DFT results

Formula	Space group	Case	Method	Result	measured
rhombohedral S4 Se4 Ta3 W1	R3m	-	r²SCAN+rVV10	max. atomic moment 0.15 Bohr magnetons; magnetisation μ_0M 0.03 T; abs(P(E_F)) 9 %; energy advantage of parallel spin alignment over the best alternative arrangement 3 meV per magnetic atom	-
orthorhombic Ag2Se (silver selenide)	Pnma	-	HSE06	calculated E_g (direct) 0.37 eV	Ag2Se (β, orthorhombic, P212121): band gap = 0.15 eV (bulk)
hexagonal Be1 Ge1 Sr1	P63/mmc	-	r2SCAN	ΔE_f -0.45 eV atom⁻¹	-
HgGeSe3	C2221	-	r²SCAN+rVV10	calculated VBM–CBM gap 1.17 eV	-
rhombohedral Ge10 I2 Pb2 Te11	R-3m	non-spin-polarized	r²SCAN+rVV10	cell volume per atom 28.5 Å3/atom	-
LaYO3	P-6m2	-	PBEsol	ΔE_f -3.33 eV atom⁻¹	-
monoclinic Al2 Ga2 In1 Sb5	Cm	-	LDA	ΔE_f -0.15 eV atom⁻¹	-
monoclinic Cs2HgCl4 (cesium tetrachloromercurate)	P21/c	-	r²SCAN+rVV10	cell volume per atom 34.4 Å3/atom	volume = 34.84 Å³/atom (diffraction)
cubic VOF (vanadium(III) oxyfluoride)	P213	-	r²SCAN+rVV10	magnetic moment per atom 0.67 μB per atom	-
monoclinic C1 In2 N2 O2	P2/m	-	HSE06	calculated VBM–CBM gap 3.81 eV	-
tetragonal Mn1 Nb1 Pt2 Sn2	I-42d	-	PBE	cell volume per atom 20.6 Å3/atom	-
orthorhombic Li1 O4 Ti2	Imm2	wavelength: 633, thickness: 200	PBEsol	b* color value (+ yellow, − blue) 1; chroma √(a*² + b*²) 22; solar absorptivity of a planar surface 67 %; luminous transmittance in daylight (200 nm film) 17 %; spectral bandwidth of optical hyperbolicity 1.66 eV; polarization-dependent reflectance difference (633 nm) 32 points	-
rock salt rubidium bromide	-	under 3 GPa	GW (G0W0@PBE)	calculated VBM–CBM gap 7.10 eV	RbBr (NaCl structure, Fm-3m) at ambient pressure: band gap = 7.2 eV
MnRuRhSb	F-43m	-	r2SCAN	shear elastic modulus 55 GPa; Young's modulus 150 GPa	-
LuScH2Cl2	R3m	-	r²SCAN+rVV10	cell volume per atom 16.1 Å3/atom	-
tetragonal Ni2 Pr1 Si2(105) surface	I4/mmm	non-spin-polarized	r2SCAN	surface energy σ 1.53 J/m²	-